Simulation summary

We ran r2SCAN on monoclinic CsLiCd3O4 (space group Cm, No. 8) and found that its net moment is 0.00 μB per atom.

When rhombohedral K4HgP2 (space group R-3m, No. 166) is calculated with r2SCAN+rVV10, the net moment is 0.00 μB per atom.

We ran r2SCAN on tetragonal BInN2 (space group I-42d, No. 122) (remark: doubtful: it includes the strain energy of another functional's geometry) and found that its energy of formation is -0.37 eV per atom.

When tetragonal HfNi2ZnSb2 (space group I-42d, No. 122) is calculated with r2SCAN, the volume is 18.1 Å³ per atom.

When Li5SbSe4 (space group Immm) is calculated with r2SCANh, the calculated least direct gap is 2.03 eV, the calculated band gap with spin-orbit coupling is 1.59 eV, the density is 3.70 g/cm³ and the energy above competing phases is 64 meV/atom.

We ran PET-MAD-S 1.6 (machine-learned potential) on Sc2InAlN4 (space group R3m) and found that its volume is 10.8 Å³ per atom.

When trigonal ordered TiMo0.5W0.5SeS (space group P3m1, No. 156) (SL with (m, n) = (2, 2)) is calculated with PET-OMAD-S (machine-learned potential), the volume is 15.0 Å³ per atom.

When matlockite-type BaFCl (space group P4/nmm, No. 129) (external pressure of 3 GPa) is calculated with PBEsol, the elastic constant C33 is 86.18 GPa, the elastic constant C44 is 22.14 GPa, the Poisson's ratio (Hill average) is 0.334, the longitudinal speed of sound in a polycrystal is 4.351 km/s, the transverse speed of sound in a polycrystal is 2.172 km/s and the elastic Debye temperature is 260.7 K. In experiments on BaFCl (P4/nmm) at ambient pressure, the C33 is 65.6 GPa (sound velocities) and the C44 is 20.4 GPa (sound velocities).

We ran G₀W₀@r2SCAN on tetragonal MnB2O4 (space group I-4, No. 82) (start: r²SCAN) and found that its band gap by G0W0 from r2SCAN is 6.84 eV, its least direct gap within one spin by G0W0 from r2SCAN is 7.09 eV, its splitting of the conduction edge between the spins by G0W0 from r2SCAN is 0.00 eV and its splitting of the valence edge between the spins by G0W0 from r2SCAN is 0.00 eV.

We ran isotropic Eliashberg theory in PBEsol on InSn3Te4 (space group Pm-3m) and found that its superconducting temperature by isotropic Eliashberg theory is 0.7 K.

We ran LDA on tetragonal CaZnSbF (space group P4/nmm, No. 129) (remark: doubtful: the gap is so narrow that the bands may be inverted) and found that its mean electron mass is 0.18 electron masses.

We ran LDA on trigonal InB2N3 (space group P3m1, No. 156) and found that its calculated band gap is 0.55 eV.

When AlB2-type niobium diboride (space group P6/mmm, No. 191) (external pressure of 6 GPa) is calculated with LAK, the volume is 9.2 Å³ per atom.

When tetragonal ordered W0.75Mo0.25Ge0.25Si1.75 (space group I4mm, No. 107) (under biaxial strain of +3% in the (110) plane, other dimensions fixed) is calculated with PBE, the calculated band gap is 0.00 eV.

We ran PBEsol on Li3Ca (space group Pm-3m) and found that its density is 0.952 g/cm³, its mean distance to the nearest neighbour is 3.349 Å, its lattice constant a is 4.736 Å, its mean distance from Ca to its 12 nearest neighbours is 3.349 Å and its mean distance from Li to its 12 nearest neighbours is 3.349 Å.

We ran PBEsol on orthorhombic ordered Mg0.25Zn0.75O (space group Pmm2, No. 25) (external pressure of 20 GPa) and found that its static permittivity is 7.2.